Simulation summary

Cu2Si (P-62m) was studied in r2SCAN, where its cell volume per atom equals 12.0 A^3/atom.
zinc metaborate (Cccm) was studied in HSE06, where its cell volume per atom equals 8.3 A^3/atom.
Within SevenNet-0 (machine-learned potential), ZnPtSrBa (R3m) is found to have a cell volume per atom of 36.6 A^3/atom.
ordered Ga₀.₁₂₅Al₀.₈₇₅N (P3m1) was studied in LDA, where its cell volume per atom equals 10.4 A^3/atom.
ordered Hf₁.₅Zr₀.₅O₃ (Cmm2) was studied in LDA, where its cell volume per atom equals 10.6 A^3/atom.
Within HSE06, RuMn₂C₆P₆ (P3̄1m) (remark: not the ground state) is found to have a cell volume per atom of 20.8 A^3/atom.
YNiGa3Al (Cmcm) was studied in r2SCAN, where its cell volume per atom equals 16.8 A^3/atom.
Within r²SCAN+rVV10, C12H7BrCl2O3S (P-1) is found to have a cell volume per atom of 12.4 A^3/atom.
Ir4Mn (C2/m) (at 4 GPa) was studied in PBEsol, where its cell volume per atom equals 13.4 A^3/atom.
SnTiY₂O₇ (Imma) was studied in r²SCAN+rVV10, where its cell volume per atom equals 12.2 A^3/atom.
NbCoGe (Pnma) was studied in r2SCAN, where its cell volume per atom equals 14.0 A^3/atom.
Ni3Ga (I4/mmm) was studied in PET-MAD-S 1.6 (machine-learned potential), where its cell volume per atom equals 11.0 A^3/atom.
TlLaS₂ (R3̄m) was studied in r2SCAN, where its cell volume per atom equals 29.3 A^3/atom.
Within r²SCAN+rVV10, NbKI₃Cl₃ (R3m) is found to have a cell volume per atom of 38.6 A^3/atom.
AuSbF₂ (P1) was studied in r²SCAN+rVV10, where its cell volume per atom equals 17.7 A^3/atom.
Within LDA, ordered Rb₀.₅Li₀.₅I (Cmcm) is found to have a cell volume per atom of 35.9 A^3/atom.
In the lab, BaEr2CuO5 (Pnma) shows a volume of 13.40 Å³/atom (diffraction). Er211 (Immm) was studied in PET-OMat-S (machine-learned potential), where its cell volume per atom equals 13.8 A^3/atom.
Within r2SCAN, NbAuSn2 (Imma) is found to have a cell volume per atom of 21.9 A^3/atom.
FeMnSi₂ (P4/mmm) was studied in PBEsol, where its cell volume per atom equals 10.4 A^3/atom.
ordered Mg₀.₅Zn₁.₅Ga (Immm) was studied in r2SCAN, where its cell volume per atom equals 16.8 A^3/atom.
Within HSE06, AuK₂I₅ (C2/m) is found to have a cell volume per atom of 44.8 A^3/atom.
Within PBEsol, GaAlAsSb (Pmm2) is found to have a cell volume per atom of 25.8 A^3/atom.
Within SevenNet-0 (machine-learned potential), RuCeBa₂O₆ (Fm3̄m) is found to have a cell volume per atom of 15.4 A^3/atom.
Zn₂Au₂Ba₃P₄ (P3̄m1) was studied in PBEsol, where its cell volume per atom equals 23.7 A^3/atom.
Within r2SCAN, Ba3SrNi4O8 (Imm2) (+1% uniaxial strain along [001]) is found to have a cell volume per atom of 15.3 A^3/atom.
CuPd₂Ni (P4/mmm) was studied in r2SCAN, where its cell volume per atom equals 13.1 A^3/atom.
SnSrAs₂ (I4̄2d) was studied in r²SCAN+rVV10, where its cell volume per atom equals 29.6 A^3/atom.
Ag₃Ni₂Sc₃ (P6̄2m) was studied in PBEsol, where its cell volume per atom equals 16.8 A^3/atom.
Within r2SCAN, Pd4Pt4Al (I4/mmm) is found to have a cell volume per atom of 14.8 A^3/atom.
In experiments on In2CaP2 (P63/mmc), the volume is 24.39 Å³/atom (90 K, diffraction). In₂CaP₂ (P6₃/mmc) was studied in r²SCAN+rVV10, where its cell volume per atom equals 24.5 A^3/atom.
Within r2SCAN, ZnCa₂O₃ (P2₁/m) is found to have a cell volume per atom of 12.4 A^3/atom.
Within r²SCAN+rVV10, Ir₄Ge₃As₂Se₃ (P1) is found to have a cell volume per atom of 17.8 A^3/atom.